Computed values

Within r²SCAN with spin–orbit coupling, monoclinic C16H16BrNO5 (P21) is found to have a r2SCAN gap with the coupling of 3.30 eV. an I4/mcm W5Si3(110)/Fd-3m C(111) stack, fit 3 was studied in r²SCAN+rVV10 with HSE06 band edges (remark: this method failed a lab check: a barrier's change between two metals on one substrate), where its electron barrier equals 4.32 eV and its hole barrier equals 0.983 eV. triclinic C18H4CuF10N2O4 (P-1) was studied in r²SCAN+rVV10, where its nearest neighbours (C–H) equals 1.08 Å, its nearest neighbours (C–O) equals 1.23 Å, its nearest neighbours (C–F) equals 1.32 Å, its nearest neighbours (C–N) equals 1.33 Å, its nearest neighbours (C–C) equals 1.38 Å and its nearest neighbours (Cu–O) equals 1.96 Å. hexagonal Ni3Fe (P63/mmc) was studied in DFT (r2SCAN), where its density of states within about 0.2 eV of the Fermi level equals 0.648 states/eV per atom, its spin polarisation near the Fermi level equals -60.07 %, its shear modulus (Hill average) equals 102.2 GPa, its Young's modulus (Hill average) equals 264.5 GPa, its largest spin moment on one atom equals 3.188 μB and its energy relative to the Pm-3m structure equals 21.48 meV/atom. Experiment gives Ni3Fe (Pm-3m) an ordered moment of 2.97 μB (for Fe, neutron diffraction). Within DFT (r2SCAN), orthorhombic Ca2AgIn (Pmma) is found to have a plasma frequency of 5.28 eV, a rms Fermi velocity of 7.14 ×10⁵ m/s, a resistivity times mean free path of 13.9 ×10⁻¹⁶ Ω m², a lowest plasma frequency of 5.12 eV, a highest plasma frequency of 5.40 eV and a resistivity times mean free path along best axis of 11.9 ×10⁻¹⁶ Ω m². orthorhombic Li2Ga (Cmcm) was studied in DFT (r2SCAN), where its states at the Fermi level per eV per atom of its element (Ga 4s) equals 0.028 and its states at the Fermi level per eV per atom of its element (Ga 4p) equals 0.49. orthorhombic NbCoB2 (Pnma) was studied in DFT (r2SCAN), where its highest phonon frequency equals 771 cm-1, its mean phonon frequency equals 406 cm-1, its Debye temperature of the mean phonon frequency equals 778 K, its widest phonon gap equals 103 cm-1, its zero point energy equals 75.4 meV/atom and its isochoric specific heat at 298 K equals 0.414 J/(g K). Within r²SCAN+rVV10, CuBS2 (I-42d) is found to have a largest acousto-optic figure of merit for longitudinal sound of 4.83 10⁻¹⁵ s³/kg, a largest Brillouin figure n⁷p²/ρv of 633.8 10⁻⁹ m² s/kg, a change of the mean refractive index with pressure of 3.09 10⁻³ per GPa and a largest stress-optic coefficient of 18.8 per TPa.